Formula & Symmetry & System & Method & Result & measured \\
\hline
In$_{8}$Ba$_{3}$Ge$_{3}$ & Immm, No. 71 & - & r²SCAN & spectral extent of optical hyperbolicity 0.00 eV; avg. Im ε$_{inter}$ for λ from 800 to 2500 nm 52 & - \\
SrIn2O4 & Pnma & -3% biaxial strain in the (010) plane & r2SCAN+D3(BJ) & theoretical band gap 2.7 eV & SrIn2O4 (Pnma): optical gap 3.8 eV (from a Tauc plot, at an unstated temperature, by diffuse reflectance, on a powder) \\
In$_{2}$TeS$_{4}$ & C2/m, No. 12 & - & MN12-SX & theoretical lowest direct band-gap energy E$_{dir}$ 1.992 eV & - \\
Au2HfIn & P4/mmm & - & r²SCAN & real dielectric function ε$_{1}$(633 nm) -5.4; optical dielectric constant (imaginary part, 633 nm) 19 & - \\
(1 0 0)-oriented Rh$_{5}$Sc$_{4}$Ca surface & P4/mmm, No. 123 & top layer CaSc$_{4}$, then 5 Rh and, on the other side, top layer 5 Rh, then CaSc$_{4}$ & r²SCAN & γ$_{avg}$ 2.16 J/m2; azimuthally averaged mean surface stress (tensile > 0) 0.3 N/m & - \\
SnCdMg$_{2}$Cl$_{8}$ & P2/m, No. 10 & - & r2SCAN+rVV10 & hole effective mass at 2° from [10−1] 0.54 m_0; effective hole mass parallel to b 1.4 m_0; hole effective mass at 5° from [101] 13 m_0 & - \\
Ca$_{3}$Sb$_{2}$S$_{4}$Te$_{2}$ & R-3m, No. 166 & +0.75% (0001) biaxial strain & rVV10 & E(ε) − E(0) 0.861 meV/atom; average in-plane normal stress (+ tensile, − compressive) 0.676 GPa & - \\
ordered Mg$_{0.25}$Zn$_{0.75}$Se & P-43m, No. 215 & - & HSE & volume 24 Å³ per atom & - \\